Calculated properties

Q: What does DFT-r2SCAN give for Tb2MgGe2 (P4/mbm)?
A: The mean Bader charge (Tb) is 1.37 e, the mean Bader charge (Mg) is 0.99 e and the mean Bader charge (Ge) is -1.87 e.

Q: What does DFT-r2SCAN give for AlAu5Mg (P4/mmm) (remark: metallic, and in good metals electrons carry most of the heat)?
A: The electronic thermal conductivity by Wiedemann Franz at 300 K is 86 W/(m K), the bulk over shear modulus is 4.50, the longitudinal sound speed is 3.38 km/s, the transverse sound speed is 1.40 km/s, the mean sound speed is 1.59 km/s, the Debye temperature is 181 K and the minimum lattice thermal conductivity is 0.51 W/(m K).

Q: What does DFT-r2SCAN give for Al15Ge16O48B (P3)?
A: The density is 4.17 g/cm³, the energy above competing phases is 48 meV/atom and the cohesive energy is 5.64 eV/atom.

Q: What does optB88-vdW give for LuZnSn2 (P4/nmm)?
A: The density of states within about 0.2 eV of the Fermi level is 0.411 states/eV per atom.

Task: estimate the DFT-r2SCAN result for Pd14NiMn (P4/mmm).
Answer: volume 14.7 Å³ per atom

Task: estimate the r²SCAN+U result for Cs3WCl2F6 (C2/m).
Answer: mean Bader charge (Cs) 0.90 e, mean Bader charge (W) 3.19 e, mean Bader charge (Cl) -0.85 e and mean Bader charge (F) -0.70 e

Task: estimate the DFT-r2SCAN result for La21Mn8C12Bi7 (Fm-3m).
Answer: sizes of spin moments (with spin-orbit coupling, Mn) 2.52 μB

Task: estimate the DFT-r2SCAN result for Sn5Co3La2 (Ibam).
Answer: electrons per atom (filled shells, La 5d) 2.3, band centre from the Fermi level (filled shells, La 5d) -2.45 eV, electrons per atom (filled shells, La 4f) 0.2, band centre from the Fermi level (filled shells, La 4f) -1.44 eV, electrons per atom (filled shells, Co 3d) 7.9 and band centre from the Fermi level (filled shells, Co 3d) -1.78 eV

Task: estimate the r²SCAN+rVV10 result for the ZrN(110)–Ni(001) interface.
Answer: work of separation 3.65 J/m², work of adhesion (at most twice the metal's surface energy) 3.65 J/m², contact angle 75 degrees and spacing 1.98 Å

Q: What does r²SCAN+U give for NiCuO2 (C2/m)?
A: The bulk modulus is 175 GPa.

Task: estimate the DFT-r2SCAN result for a self-trapped hole polaron in barium magnesium niobium oxide (P-3m1).
Answer: trapping energy 0.48 eV, level above valence band 1.66 eV, distortion energy 1.18 eV and hopping barrier 0.16 eV

Task: estimate the r²SCAN with spin–orbit coupling result for CB electrons in stannite SnCdAg2Se4 (remark: The undoped crystal's own electrons and holes change the coefficient by 10 μV/K or more up to 10¹⁸ per cm³ at 600 K and up to 10¹⁹ at 900 K, and the second set's often at heavier doping and lower temperature too. Those values hang on the gap, and on giving electrons and holes the same relaxation time. r2SCAN usually makes a gap too narrow. HSE06 gives these bands a gap of 0.65 eV).
Answer: highest power factor over relaxation time (with a coefficient of at least 100 microvolt per K, 600 K) 2.3 ×10¹⁰ W/(m K² s) and highest power factor over relaxation time (with a coefficient of at least 100 microvolt per K, 900 K) 4.6 ×10¹⁰ W/(m K² s)

Task: estimate the DFT-HSE06 result for Co2ZrSi2 (I4/mmm).
Answer: calculated band gap 0.00 eV

Q: What does r²SCAN+rVV10 give for bct In(101) on L12-ordered CuAu3(111)?
A: The work of separation is 1.82 J/m², the shortest distance across is 2.76 Å and the contact potential is -1.19 eV.

Q: What does DFT-r2SCAN give for Ba3Ge6O12N2 (P-3) (at 600 K)?
A: The cubic forces at classical thermal displacements percent of harmonic is 23, the four phonon percent of heat carrying phonons scattering is 22 and the tunnelling percent of conductivity is 42.

Task: estimate the r²SCAN with HSE06 band edges result for CdSe(0001) with a Ti5Si3 overlayer (remark: this method failed a lab check: a barrier's change between two contacts on one III–V crystal; this method failed a lab check: a barrier's change between two nitrides or other such compounds on Si or Ge).
Answer: electron barrier -0.879 eV and hole barrier 2.29 eV

Task: estimate the r²SCAN with spin–orbit coupling result for holes in β-TeO2 (Pbca).
Answer: Seebeck coefficient at 600 K (doping 1e+18 per cm³) 606 μV/K, Seebeck coefficient at 600 K (doping 1e+19 per cm³) 408 μV/K, Seebeck coefficient at 600 K (doping 1e+20 per cm³) 217 μV/K and Seebeck coefficient at 600 K (doping 1e+21 per cm³) 69 μV/K

Q: What does DFT-r2SCAN give for Zn4CsSb3O12 (R3)?
A: The calculated band gap is 2.35 eV.

Q: What does rMS-RPBEl give for Al3Ni2V (P4/mmm)?
A: The density of states within about 0.2 eV of the Fermi level is 0.443 states/eV per atom.

Q: What does r²SCAN+rVV10 with HSE06 band edges give for Cc Cu2SiSe3(010) on F-43m BP(110)?
A: The valence offset (film less substrate) is 0.16 eV and the conduction offset (film less substrate) is -0.38 eV.

Q: What does DFT-r2SCAN give for hafnium germanate (I41/amd) (at 300 K)?
A: The lattice thermal conductivity (a) is 12 W/(m K), the lattice thermal conductivity (b) is 12 W/(m K) and the lattice thermal conductivity (c) is 14 W/(m K).

Q: What does DFT-r2SCAN give for NdScO3 (Pnma) (at 600 K)?
A: The frequency below which heat is carried (50%) is 59 cm-1 and the frequency below which heat is carried (90%) is 261 cm-1.

Q: What does DFT-r2SCAN give for CoMn3Si4 (R3) (remark: metallic, and in good metals electrons carry most of the heat)?
A: The bulk over shear modulus is 1.76, the longitudinal sound speed is 7.36 km/s, the transverse sound speed is 4.18 km/s, the mean sound speed is 4.65 km/s, the Debye temperature is 613 K and the minimum lattice thermal conductivity is 1.7 W/(m K).

Q: What does DFT-r2SCAN give for HfAu2Cs2Se4 (C222)?
A: The density is 6.841 g/cm³, the mean distance to the nearest neighbour is 2.821 Å, the lattice constant a is 6.219 Å, the lattice constant b is 14.51 Å, the lattice constant c is 6.209 Å and the mean distance from the Au site to its 4 nearest neighbours is 2.663 Å.

Task: estimate the DD-RSH-CAM result for a Mg_Ga center in Al7GaO12 (R-3) (remark: further charges may be stable).
Answer: zero phonon line (electron capture at charge 0) 7.25 eV, relaxation energy (electron capture at charge 0) 1.73 eV, mean phonon energy (electron capture at charge 0) 74 meV, lower bound on the Huang Rhys factor (electron capture at charge 0) 23.4, classical barrier to nonradiative capture (electron capture at charge 0) 4.39 eV and emission peak if radiative (electron capture at charge 0) 5.52 eV

Task: estimate the DFT-HSE06 result for GdNaP2S6 (P-1).
Answer: calculated band gap 3.49 eV

Q: What does r²SCAN+rVV10 give for (NH3OH)2SiF6·2H2O (C2/c)?
A: The electron density of states mass is 1.4 m_e, the effective density of conduction states at 300 K is 4e+19 per cm³, the distance to the next conduction band is 0.32 eV, the hole mass is 17 m_e, the hole density of states mass is 20 m_e and the effective density of valence states at 300 K is 2.2e+21 per cm³.

Q: What does r²SCAN with HSE06 band edges give for Si(001) with a GdSi2 overlayer, with interfacial Se (remark: this method failed its lab check; 4f levels left out)?
A: The electron barrier is 0.56 eV and the hole barrier is 0.56 eV.

Q: What does DFT-r2SCAN give for Fe4Ta3Ti (P4/mmm)?
A: The electrons per atom (filled shells, Ti 3d) is 2.9, the band centre from the Fermi level (filled shells, Ti 3d) is -2.05 eV, the electrons per atom (filled shells, Ta 5d) is 4.0, the band centre from the Fermi level (filled shells, Ta 5d) is -2.85 eV, the electrons per atom (filled shells, Fe 3d) is 6.9 and the band centre from the Fermi level (filled shells, Fe 3d) is -2.10 eV.

Task: estimate the r²SCAN+U result for CuCoAlO4 (P41).
Answer: electrons per atom (filled shells, O 2p) 5.1 and band centre from the valence band top (filled shells, O 2p) -3.32 eV

Q: What does B3LYP give for alpha-tungsten monocarbide?
A: The isotropic shear modulus is 292 GPa, the isotropic Young's modulus is 702 GPa, the isotropic Poisson's ratio is 0.201, the elastic constant C11 is 722 GPa, the elastic constant C12 is 232 GPa and the elastic constant C13 is 159 GPa.
Experiment gives it a shear modulus of 280 GPa, a Young's modulus of 717 GPa (fibre or wire, tensile), a Poisson's ratio of 0.22 (298 K), a C11 of 720 GPa (single crystal, ultrasonic pulse-echo), a C12 of 254 GPa (single crystal, ultrasonic pulse-echo) and a C13 of 267 GPa (single crystal).

Task: estimate the DFT-r2SCAN result for Ag3SiF7 (Cm).
Answer: refractive indices for light polarised (at θ = 71° from z and φ = 0° from x) 1.634, refractive indices for light polarised (along b) 1.688 and refractive indices for light polarised (at θ = 19° from z and φ = 180° from x) 1.726